Computed values

When ordered Ba0.5Ca0.5O [P4/mmm] is calculated with r²SCAN, the volume is 18 Å³ per atom.
We ran HSE06+D3(BJ) on CdGa2Te4 [R-3m] and found that its volume is 30 Å³ per atom. When CdGa2Te4 (I-4) is measured, the volume is 31.32 Å³/atom (diffraction).
We ran r²SCAN on MnCrP2 [P63/mmc] (lattice fixed to that of MnWP2) (remark: doubtful) and found that its elastic constant C11 is -191.9 GPa, its elastic constant C12 is -303.8 GPa, its elastic constant C13 is -69.40 GPa, its elastic constant C33 is 102.2 GPa and its elastic constant C44 is 107.0 GPa.
We ran OFR2 on body-centered cubic Mo and found that its bulk modulus is 278 GPa. Experiment gives it a bulk modulus of 261.2 GPa (bcc, polycrystal, 293 K).
When CsTmZrSe4 [P-1] is calculated with r²SCAN+rVV10, the volume is 33 Å³ per atom.
We ran r²SCAN on Hf4Fe4Ge7 [I4/mmm] and found that its states at the Fermi level is 0.43 per eV per atom.
We ran r²SCAN on Ge2Ta2O8(SO4) [Cc] (remark: without LO-TO splitting) and found that its top optical phonon is 1232 cm⁻¹.
We ran r²SCAN+rVV10 on the bcc Ta(100)/rhombohedral TlBiTe2(10-14) interface (remark: this method failed a lab check: work of separation) and found that its work of separation is 2.79 J/m².
When NdMg2Ni9 [R-3m] is calculated with r²SCAN, the nearest neighbours (Ni–Ni) is 2.38 Å, the nearest neighbours (Mg–Ni) is 2.80 Å and the nearest neighbours (Nd–Ni) is 2.80 Å.
We ran AM05 on inverse spinel CoGa2O4 [Imma] and found that its spin moment of Co is 2.41 μB.
When Cs2Ca3(SO4)4 [P21/c] is calculated with r²SCAN, the volume is 16 Å³ per atom. In the lab, Cs2Ca3(SO4)4 (P21/c) shows a volume of 16.04 Å³/atom (299 K, diffraction).
When Cu2Mo4O13 [P-1] is calculated with HSE06, the computed least direct gap is 1.75 eV.